Table 3. First ionization potential of some elements
Element	IE (eV)
Ni	7.64
At	9.32
Ge	7.90
Rh	7.46